Computed values

Calculations on N_O in tri-alpha-PbO2-type ZnTa2O6 (site 8d at 0.24 0.21 0.07) with r2SCAN with HSE06 band edges yield a no-phonon line energy for electron trapping by the defect in charge state 0 of 3.07 eV, a structural relaxation energy after a defect of charge 0 captures an electron of 1.33 eV, a mean phonon energy of the q → q − 1 electron-capture transition with q = 0 of 57 meV, a lower bound to the Huang-Rhys S factor for electron capture at a centre in charge state 0 of 23.1, a classical barrier for nonradiative electron capture in the 0 charge state of 0.57 eV and a PL band maximum ħω_max for radiative capture of a CBM electron in charge state 0 of 1.74 eV.
Calculations on Co5Ga4Ge [P4/mmm] with r2SCAN yield an imaginary dielectric function ε2(633 nm) of 16.
With vdW-DF3-opt2, we obtain for a freestanding sheet of Hf3S4SeTe [Cm] (1 layer) a cleaving energy of 0.3 J m-2.
With r2SCAN, we obtain for CoBO3 [Pbca] a net magnetization of 0.0 Bohr magnetons per atom.
With r2SCAN+U, we obtain for Cr2Mo4O9 [P-3] a calculated Eg (direct) of 2.67 eV.
Calculations on the (100) surface of MgBeSi2P4 [I-4] (ending in 2 P over MgBeSi2) with r2SCAN yield an outward relaxation of surface P atoms relative to the slab center of -0.15 Å.
With r2SCAN+rVV10, we obtain for BaCeBr6 [Cc] an electron effective mass mn* (density of states) of 39 m_e, an effective density of states in the conduction band at room temperature of 6.1e+21 per cm³, a gap to the next-higher conduction band of 0.00 eV, a hole mass of 6.9 m_e, a density of states effective mass of holes of 7.2 m_e and an effective density of states in the valence band at room temperature of 4.9e+20 per cm³.
With r2SCAN, we obtain for Ca2Au6Si3 [P-62m] an interband ε2 at 0.5 eV of 47, an interband ε2 at 0.75 eV of 41, an interband ε2 at 1 eV of 39, an interband ε2 at 1.25 eV of 28, an interband ε2 at 1.5 eV of 20 and an interband ε2 at 2 eV of 19.
Calculations on Tl3La2CeS6 [C2/m] with r2SCAN+rVV10 yield an electron effective mass mn* (density of states) of 8.0 m_e, an effective density of states in the conduction band at room temperature of 5.7e+20 per cm³, a ΔE to next CB (same spin) of 0.00 eV, an energy of the opposite-spin conduction band minimum above the CBM of 0.26 eV, a density of states effective mass of holes of 20 m_e and an effective density of states in the valence band at room temperature of 2.2e+21 per cm³.
Calculations on NaMgF3 [Pnma] with r2SCAN yield a second-order elastic constant C11 of 150 GPa, a second-order elastic constant C12 of 44.3 GPa, a second-order elastic constant C13 of 55.6 GPa, a second-order elastic constant C22 of 148 GPa, a second-order elastic constant C23 of 39.6 GPa and a second-order elastic constant C33 of 128 GPa.
With r2SCAN+U, we obtain for spinel MgMn2O4 [I41/amd] a modulus of elasticity in shear of 61.4 GPa, a Young's modulus of 161 GPa, a transverse contraction ratio of 0.31, a crystal density of 4.30 g/cm3, a bulk modulus of 141 GPa and a universal anisotropy index A^U of 1.1. Experiment gives MgMn2O4 (tetragonal spinel, I41/amd) a bulk modulus of 156 GPa (high-pressure synchrotron powder XRD).
With r2SCAN, we obtain for Ta [P-421m] a Fermi-level DOS including spin-orbit effects of 0.71 per eV per atom and a cohesive energy Ec including the spin-orbit interaction of 7.53 eV atom⁻¹. Experimentally, Ta (Im-3m) has a cohesive energy of 780.5 kJ/mol.
With HSE06 + SOC, we obtain for the InxAl1−xP (x = 0.4375)–AlxGa1−xAs (x = 0.75) heterointerface, (110) orientation, at the in-plane lattice constant of Al0.75Ga0.25As an Ev(In0.4375Al0.5625P) - Ev(Al0.75Ga0.25As) of -0.389 eV, a calculated bandgap of In0.4375Al0.5625P of 2.195 eV and a calculated bandgap of Al0.75Ga0.25As of 1.975 eV.
With r2SCAN+rVV10 with HSE06 band edges, we obtain for HfO2 (110) (Fm-3m) contacted by ScAl3 (110) (Pm-3m) (remark: this method failed a lab check: a barrier's change between two metals on one substrate) an n-SBH of 1.03 eV and a p-SBH of 4.40 eV.
With r2SCAN+rVV10, we obtain for KAuI2Br2 [P21/c] an E_above_hull of 9 meV/atom, an E_coh of 2.50 eV atom⁻¹, a crystal density of 5.21 g/cm3 and a formation energy with SOC of -0.728 eV atom⁻¹.
With r2SCAN, we obtain for the Hf3GeO8 (1 1 2) surface [I-42m] a surface energy of 1.5 J m-2.